First-principles data

orthorhombic SrDy<sub>2</sub>O<sub>4</sub> (strontium dysprosium oxide) (space group Pnma, No. 62) / r²SCAN / energy of formation: -3.65 eV/atom
ZnSc2S4 (space group Fd-3m) / r²SCAN / rms displacement along one axis at 298 K (Zn): 0.097 Å / rms displacement along one axis at 298 K (Sc): 0.088 Å / rms displacement along one axis at 298 K (S): 0.086 Å
SrCaAu2Ga2 (space group P-3m1), -1% uniaxial strain along [0001] / PET-OMAD-S (machine-learned potential) / volume: 22.4 Å³/atom
monoclinic intermetallic CaMgZn<sub>11</sub> (space group C2/m, No. 12) / r²SCAN / quadrupole coupling size (Mg): 2.79 MHz / highest NQR line (Mg): 0.792 MHz
trigonal GaGe<sub>2</sub>Te (space group P-3m1, No. 164) / r²SCAN / shear modulus: 20 GPa / Young's modulus: 48 GPa
rhombohedral VB<sub>3</sub> (vanadium boride) (space group R-3m, No. 166), (11-20) facet, 5.8 Å thick film / HSE06 / density of states within about 0.2 eV of the Fermi level: 0.195 states/eV per atom
tetragonal Zr<sub>4</sub>ZnSb (zirconium zinc antimonide) (space group P4/mcc, No. 124) / r²SCAN / electrons per atom (filled shells, Zr 4d): 3.2 / band centre from the Fermi level (filled shells, Zr 4d): -1.31 eV / electrons per atom (filled shells, Zn 3d): 9.9 / band centre from the Fermi level (filled shells, Zn 3d): -7.01 eV / electrons per atom (filled shells, Sb 5s): 1.5 / band centre from the Fermi level (filled shells, Sb 5s): -10.44 eV
tetragonal Cu<sub>2</sub>ZnSnSe<sub>4</sub> (copper zinc tin selenide) (space group I-42m, No. 121) / rVV10 / energy of formation: -0.36 eV/atom; vs measured: Cu2ZnSnSe4 (I-4): formation enthalpy -392 kJ/mol (calorimetry of direct synthesis from the elements)